Simulation summary

## Sr2YPdO6 in P21/c, No. 14
r²SCAN results
shear modulus of elasticity: 60.0 GPa
Young's modulus E: 158 GPa
transverse contraction ratio: 0.32
density ρ: 5.66 g/cm³
bulk modulus: 143 GPa
universal anisotropy index (5G_V/GR + KV/KR − 6): 0.27

## Li2Mg2MnFe(PO4)4 in P1
r2SCAN+U shifted to the HSE06 gap results
refractive index n (λ → ∞): 1.72
high-frequency dielectric constant ε∞: 2.95
optical constant n at 589 nm: 1.75
zero-frequency electronic birefringence Δn(0): 0.075
optical anisotropy Δn (589 nm): 0.090
constringence: 28

## Sr3Pt4As4 in Pmmm, No. 47
r²SCAN results
PDOS(EF) of strontium 4d orbitals per eV per atom of Sr: 0.19
PDOS(EF) of platinum 5d orbitals per eV per atom of Pt: 0.53
PDOS(EF) of arsenic 4s orbitals per eV per atom of As: 0.028
PDOS(EF) of arsenic 4p orbitals per eV per atom of As: 0.34

## Tl3ErBr6 in C2
r2SCAN+rVV10 shifted to the HSE06 gap results
remark: 4f levels left out
direct absorption edge (α = 1 μm⁻¹): 4.24 eV
computed onset–gap separation (E_onset − E_gap): 0.37 eV
direct absorption edge (α = 10 μm⁻¹): 4.44 eV
direct contribution to the absorption coefficient at 589 nm: 0.00 per μm
limiting efficiency of a 0.5-micrometre-thick solar cell based on the direct absorption spectrum: 0.0 %

## GaV2O4 in I41/amd, No. 141
r2SCAN+U results
maximum altermagnetic splitting ΔE_max: 0.31 eV
mean altermagnetic band splitting: 0.068 eV

## Ba3OSe2 in P-3m1, No. 164
GGA-PBEsol results
softest optical mode frequency at q = 0 (negative if unstable): 49.36 cm^-1

## LaTeS in P4/nmm, No. 129
r2SCAN+rVV10 results
PDOS(EF) of lanthanum 5d orbitals per eV per atom of La: 0.20
PDOS(EF) of lanthanum 4f orbitals per eV per atom of La: 0.084
PDOS(EF) of tellurium 5s orbitals per eV per atom of Te: 0.025
PDOS(EF) of tellurium 5p orbitals per eV per atom of Te: 0.32
PDOS(EF) of sulfur 3p orbitals per eV per atom of S: 0.020

## CaScSe2 in R-3m, No. 166
r²SCAN results
K0: 68 GPa

## PbNd2Si2Se8 in Cc
r2SCAN, of the electrons alone, at long wavelengths results
refractive index anisotropy (Δn): 0.077
real part of the refractive index: 2.686

## ordered Ta0.5Nb0.5Os3 in P-6m2, No. 187
r²SCAN results
K0: 352 GPa

## Sr3Fe2PbO9 in P-3m1, No. 164
PET-OMat-S (machine-learned potential) results
softest optical mode frequency at q = 0 (negative if unstable): -100.8 cm^-1

## ordered In0.125Ga0.625Al0.25P0.25As0.75 in Fmm2, No. 42
GGA-PBEsol results
V/N: 23 A^3/atom

## Mg3Ni5O8 in R-3m, No. 166
HSE results
computed VBM–CBM gap: 4.6 eV

## Y3CoTe in P21/m, No. 11, (010)-oriented surface, 5.8 Å slab
GGA-PBEsol results
average nearest-neighbor distance: 2.608 Å
geometric slab thickness excluding atomic radii: 4.641 Å
closest atom–atom distance: 2.270 Å

## Zn2InSbO6 in R3, No. 146, n-type conduction
HSE06 + spin-orbit coupling results
maximum S²σ/τ at 300 K: 2.0 ×10¹⁰ W/(m K² s)
maximum S²σ/τ at 600 K: 5.6 ×10¹⁰ W/(m K² s)
maximum S²σ/τ at 900 K: 10 ×10¹⁰ W/(m K² s)

## Ta3W2 in I4/mmm
r²SCAN results
shear modulus of elasticity: 64.6 GPa
Young's modulus E: 178 GPa
transverse contraction ratio: 0.38
density ρ: 17.7 g/cm³
bulk modulus: 241 GPa
universal anisotropy index (5G_V/GR + KV/KR − 6): 0.18
measured: Ta0.6W0.4 (alloy, Im-3m): Young's modulus = 290 GPa (polycrystal, powder metallurgy, read from smoothed curve), bulk modulus = 237.9 GPa (298 K, ultrasonic pulse superposition)

## YMgAg in P-62m, No. 189
r²SCAN results
ħω_ph at 50% of cumulative ρ(77 K): 10 meV

## Ba3Pd4In2 in C2/m, No. 12
r²SCAN results
real part of the relative permittivity at 633 nm: -3.3
imaginary part of the relative permittivity at 633 nm: 9.9

## ordered Mg0.5Hg0.5S in R-3m, No. 166
r2SCAN shifted to the HSE06 gap results
computed onset–gap separation (E_onset − E_gap): 0.49 eV
direct absorption edge (α = 10 μm⁻¹): 3.78 eV
direct contribution to the absorption coefficient at 589 nm: 0.00 per μm
limiting efficiency of a 0.5-micrometre-thick solar cell based on the direct absorption spectrum: 3.3 %

## Y2ZrN3 in P-3m1, No. 164, (10-10)-oriented surface, 11.6 Å slab
r²SCAN results
average nearest-neighbor distance: 2.248 Å
geometric slab thickness excluding atomic radii: 10.52 Å
closest atom–atom distance: 2.037 Å

## Ba2(CO3)F2 in Pbcn, No. 60
r²SCAN results
effective mass of electrons along the crystallographic c axis: 0.67 m0
b-axis electron effective mass: 1.8 m0
electron effective mass me* along the a direction: 2.5 m0

## PrAuSb2 in P4/nmm, No. 129, Au 4f core electrons, reference: gold, in space group 225
r²SCAN results
Fermi-referenced EB: 84.45 eV
binding energy shift ΔEB: 0.45 eV
initial-state core-level shift: 0.26 eV
core-level shift due to final-state effects: 0.19 eV

## K3SbCl7 in Cm
r2SCAN+rVV10 results
magnetization M: 0.0 μ_B/atom

## Cs2InBiI6 in Fm-3m, +3% biaxial strain in the (111) plane
GGA-PBEsol results
V/N: 48 A^3/atom